Within r2SCAN+U, Ba2YCu2InO7 in No. 123 is found to have a largest spin moment within a sphere of 0.57 μB.
KRhSeS in No. 12 was studied in PBEsol (remark: doubtful), where its static dielectric constant equals 12.8.
Conduction electrons in SrAl2S4 in No. 66 was studied in r2SCAN+SOC, where its Seebeck coefficient at 600 K (doping 1e+18 per cm³) equals -591 μV/K, its Seebeck coefficient at 600 K (doping 1e+19 per cm³) equals -394 μV/K, its Seebeck coefficient at 600 K (doping 1e+20 per cm³) equals -210 μV/K and its Seebeck coefficient at 600 K (doping 1e+21 per cm³) equals -68 μV/K.
Within r2SCAN, LaYMg2Au4 in R-3m is found to have a shear modulus of 24.2 GPa, a Young's modulus of 65.9 GPa, a Poisson ratio of 0.36, a density of 10 g/cm³, a hydrostatic bulk modulus of 76.8 GPa and a universal anisotropy index of 0.41.
LaCrOS2 in No. 62 was studied in r2SCAN, where its field gradient Vzz (La) equals 9.86 ×10²¹ V/m², its field gradient's asymmetry (La) equals 0.36, its quadrupole coupling size (La) equals 49.1 MHz, its highest NQR line (La) equals 10.4 MHz, its field gradient Vzz (Cr) equals -4.20 ×10²¹ V/m² and its field gradient's asymmetry (Cr) equals 0.26.
Cs3PmDy2Te6 in No. 12 was studied in r2SCAN+rVV10 (remark: 4f levels left out), where its energy above hull equals 2 meV/atom, its density equals 5.76 g/cm³ and its formation energy with spin-orbit coupling equals -1.654 eV/atom.
Within MACE-MPA-0 (machine-learned potential), Hf2Rh2Au in P4/mbm (remark: without LO-TO splitting) is found to have a highest zone-center phonon of 212 cm⁻¹.
Within r2SCAN+rVV10 with HSE06 band edges, a WSi2(101) (I4/mmm)/Y2O3(110) (Ia-3) stack (remark: this method failed a lab check: a barrier's change between two metals on one substrate) is found to have an electron barrier of 1.84 eV and a hole barrier of 3.83 eV.
Within r2SCAN shifted to the HSE06 gap, Ba3SrP2N6 in P-3m1 is found to have a refractive index at long wavelengths of 2.10, an electronic permittivity of 4.40, a refractive index at 589 nm of 2.18, a birefringence at long wavelengths of 0.173, a birefringence at 589 nm of 0.200 and an onset of direct absorption at 1 per μm of 3.35 eV.
Eu3Y(PO4)4 in Cm was studied in r2SCAN, where its bulk over shear modulus equals 2.75, its longitudinal sound speed equals 6.19 km/s, its transverse sound speed equals 3.06 km/s, its mean sound speed equals 3.44 km/s, its Debye temperature equals 441 K and its minimum lattice thermal conductivity equals 1.3 W/(m K).
An I vacancy defect in C11H10Cu2I2N2S in No. 2 (crystallographic site 2i, (x, y, z) = (0.4, 0.23, 0.56)) was studied in HSE06, where its transition level above valence band (+1/0) equals 2.19 eV and its transition level below conduction band (+1/0) equals 0.59 eV.
Pt2Se3 in No. 166 was studied in r2SCAN+rVV10, where its highest phonon frequency equals 229 cm-1, its mean phonon frequency equals 159 cm-1, its Debye temperature of the mean phonon frequency equals 305 K, its widest phonon gap equals 0 cm-1, its zero point energy equals 29.6 meV/atom and its isochoric specific heat at 298 K equals 0.188 J/(g K).
Within r2SCAN, Zr2AuAl2 in No. 12 is found to have an elastic constant (C11) of 231 GPa, an elastic constant (C12) of 99.8 GPa, an elastic constant (C13) of 74.5 GPa, an elastic constant (C22) of 179 GPa, an elastic constant (C23) of 99.4 GPa and an elastic constant (C33) of 187 GPa.
Within r2SCAN, Pd7ZnSb2Te2 in No. 139 is found to have a states at the Fermi level per eV per atom of its element (Pd 4d) of 0.23, a states at the Fermi level per eV per atom of its element (Zn 3d) of 0.012, a states at the Fermi level per eV per atom of its element (Sb 5s) of 0.033, a states at the Fermi level per eV per atom of its element (Sb 5p) of 0.43, a states at the Fermi level per eV per atom of its element (Te 5s) of 0.031 and a states at the Fermi level per eV per atom of its element (Te 5p) of 0.52.
Within HSE06, B2PN in No. 160 is found to have a theoretical smallest direct gap of 2.396 eV.
Within r2SCAN, CuPtO2 in No. 53 is found to have a magnetic moment of 0.00 μB per atom.
Within WC, ordered LaSn0.25Ge0.75 in No. 8 ((010) biaxial strain, ε_∥ = -3%, ε_⊥ = 0) is found to have a density of states within about 0.2 eV of the Fermi level of 0.892 states/eV per atom.
Within PET-OMAD-S (machine-learned potential), fluorite-type SrCl2 in Fm-3m is found to have an elastic constant C44 of 9.75 GPa, a Poisson's ratio (Hill average) of 0.325, a longitudinal speed of sound in a polycrystal of 4.185 km/s, a transverse speed of sound in a polycrystal of 2.133 km/s and an elastic Debye temperature of 235.8 K. As measured, it has a C44 of 9.45 GPa (fluorite, single crystal, 300 K, ultrasonic), a Poisson's ratio of 0.327 (fluorite, 298 K, Hill average of single-crystal constants, Brillouin scattering elastic constants), a longitudinal speed of sound of 4.284 km/s (fluorite, single crystal, 298 K, isotropic Hill average from single-crystal elastic constants, Brillouin scattering), a transverse speed of sound of 2.25 km/s (195 K, orientational average) and a Debye temperature of 235.7 K (fluorite, single crystal, 300 K, from elastic constants, isotropic Hill average from single-crystal elastic constants, ultrasonic pulse).
MgNi3Ga2 in No. 191 was studied in r2SCAN, where its field gradient Vzz (Mg) equals 3.60 ×10²¹ V/m², its field gradient's asymmetry (Mg) equals 0.00, its quadrupole coupling size (Mg) equals 17.3 MHz, its highest NQR line (Mg) equals 5.20 MHz, its field gradient Vzz (Ni) equals -2.18 ×10²¹ V/m² and its field gradient's asymmetry (Ni) equals 0.90.
amorphous Ge35Se65 was studied in r2SCAN+rVV10 (remark: a learned potential made the glass), where its harmonic heat capacity (500 K) equals 0.318 J/(g K) and its harmonic heat capacity (600 K) equals 0.320 J/(g K).
CuNiFe2Cr8S16 in No. 160 was studied in r2SCAN, where its formation energy equals -0.93 eV per atom.
LaAg4Ga in No. 216 was studied in r2SCAN, where its mean Bader charge (La) equals 1.54 e, its mean Bader charge (Ag) equals -0.30 e and its mean Bader charge (Ga) equals -0.35 e.
CsBiMo2O8 in No. 147 was studied in r2SCAN, where its energy above hull equals 29 meV/atom, its cohesive energy equals 5.11 eV/atom, its density equals 4.19 g/cm³ and its formation energy with spin-orbit coupling equals -1.983 eV/atom.
Ca2MgPt3Zn4 in P-4m2 was studied in r2SCAN, where its field gradient Vzz (Ca) equals 2.42 ×10²¹ V/m², its field gradient's asymmetry (Ca) equals 0.15, its quadrupole coupling size (Ca) equals 2.39 MHz, its highest NQR line (Ca) equals 0.510 MHz, its field gradient Vzz (Mg) equals 1.16 ×10²¹ V/m² and its field gradient's asymmetry (Mg) equals 0.00.